r²SCAN+rVV10 run on PbTe in Cm, #8 finished: enthalpy of formation = -0.4 eV/atom [experiment: PbTe (Fm-3m): formation enthalpy = -70.6 kJ/mol (at 298 K)]
vdW-DF-cx run on SrSn2Se4 in Fdd2, #43 (remark: it relaxed far from the starting structure) finished: enthalpy of formation = -0.8 eV/atom
r2SCAN run on BaMgAuAl2 in Imm2, #44 finished: enthalpy of formation = -0.5 eV/atom
r2SCAN run on YbSi3 in I4/mmm finished: enthalpy of formation = -0.3 eV/atom
r²SCAN+rVV10 run on FeGa2S5 in Pmn21 finished: enthalpy of formation = -0.6 eV/atom
r²SCAN+rVV10 run on MgAlBO4 in Pnma, #62 finished: enthalpy of formation = -3.1 eV/atom
vdW-DF3-opt2 run on ZnGa2Se4 in R3m (remark: doubtful: it includes the strain energy of another functional's geometry) finished: enthalpy of formation = -0.5 eV/atom
revPBE run on K3NaSn3Se8 in P4/nbm finished: enthalpy of formation = -0.8 eV/atom
r²SCAN+D4 run on LaBrI2 in Cmcm, #63 (remark: doubtful: it includes the strain energy of another functional's geometry) finished: enthalpy of formation = -2.2 eV/atom
r2SCAN run on Ca3Cu6Ga2 in Im-3m, #229 finished: enthalpy of formation = -0.2 eV/atom
r2SCAN run on SrPdAl4 in Pmma, #51 finished: enthalpy of formation = -0.5 eV/atom
r2SCAN run on Ag2GeSTe2 in Cmc2_1, #36 finished: enthalpy of formation = -0.1 eV/atom
r2SCAN run on Na14Mg2O9 in P-3 finished: enthalpy of formation = -1.6 eV/atom
SevenNet-l3i5 (machine-learned potential) run on TaNb4Mo5 in P4/mmm finished: enthalpy of formation = -0.2 eV/atom
r²SCAN+rVV10 run on Ta3Te4S2 in C2/m, #12 finished: enthalpy of formation = -0.7 eV/atom
PET-OMAD-S (machine-learned potential) run on Hg4ZnSeTe4 in I-4m2, #119 finished: enthalpy of formation = -0.2 eV/atom
LDA run on Mn2Fe4MgZnN2 in I4/mmm, #139 (remark: doubtful: it includes the strain energy of another functional's geometry) finished: enthalpy of formation = -0.2 eV/atom
WC run on Sn5Zn2Se3Te4 in Imm2, #44 (remark: doubtful: it includes the strain energy of another functional's geometry) finished: enthalpy of formation = -0.3 eV/atom
r2SCAN run on CaGa2Al in Cmcm, #63 finished: enthalpy of formation = -0.4 eV/atom
r2SCAN run on Ti5Ge0.75Ga2.25 in P6_3/mcm, #193, random-alloy phase finished: enthalpy of formation = -0.6 eV/atom
HSE06 run on CsNaLiP in R3m, #160 finished: enthalpy of formation = -0.4 eV/atom
r2SCAN run on Y2NiAl8 in P4/mmm, #123 finished: enthalpy of formation = -0.5 eV/atom
r²SCAN+U run on Sr3LaFe2Ta2O12 in P1, #1 finished: enthalpy of formation = -3.1 eV/atom
r²SCAN+rVV10 run on K6AuCl5 in C2/m, #12 finished: enthalpy of formation = -1.9 eV/atom